In experiments on TaS2 (P63/mmc), the formation enthalpy is -1.223 eV/atom (powder, Kubaschewski's thermochemical tables). DFT-r2SCAN gives TaS<sub>2</sub> [P6<sub>3</sub>/mmc] a formation energy of -1.2 eV atom⁻¹.

DFT-r2SCAN predicts that UAuGe [P63/mmc] has a formation energy of -0.5 eV atom⁻¹.

SCAN gives CuCo<sub>4</sub>Ta [F-43m] (remark: doubtful: it includes the strain energy of another functional's geometry) a formation energy of 0.0 eV atom⁻¹.

DFT-r2SCAN predicts that ordered Hf<sub>0.5</sub>Ti<sub>0.5</sub>V<sub>2</sub>MoN<sub>2</sub> [Pmn2<sub>1</sub>] (2 + 2 superlattice) has a formation energy of -0.9 eV atom⁻¹.